DFT results

Experimentally, B1 Be2 F2 O3 Rb1 (R32) has an optical gap of 8.18 eV (UV absorption edge). When rhombohedral B1 Be2 F2 O3 Rb1 in R32, No. 155 is calculated with G0W0 with the Bethe-Salpeter equation (from r2SCAN), the theoretical G0W0+BSE optical gap is 8.60 eV, the G0W0-BSE energy of the first direct exciton is 8.62 eV and the theoretical binding energy of the exciton associated with the optical gap is 1.29 eV.